Calculated properties

[r2SCAN+rVV10] CuGe2P3 [No. 9] (remark: without LO-TO splitting): highest zone-center phonon = 403 cm⁻¹
[HSE06] CsSnI3 [P63]: volume = 58.5 Å³ per atom; vs measured: CsSnI3 (Pnma): volume = 43.59 Å³/atom (300 K, diffraction)
[r2SCAN, harmonic] BeThB2O6 [Pca21]: lowest optical phonon at Γ (negative if imaginary) by r2SCAN = 54 cm⁻¹, highest phonon at Γ without the LO shift by r2SCAN = 1179 cm⁻¹, lowest phonon among the waves that double the cell (negative if imaginary) by r2SCAN = 32 cm⁻¹, most imaginary phonon (negative, or 0 if there is none) by r2SCAN = 0 cm⁻¹, top of the phonon spectrum by r2SCAN = 1203 cm⁻¹, mean phonon frequency by r2SCAN = 587 cm⁻¹
[r2SCAN, for the best-conducting or the mean polarisation] 1T-TiTe2 [P-3m1] (remark: above a zero of ε1 at 0.45 eV that is too damped to count): energy of the lowest plasmon for the best-conducting or the mean polarisation = 5.96 eV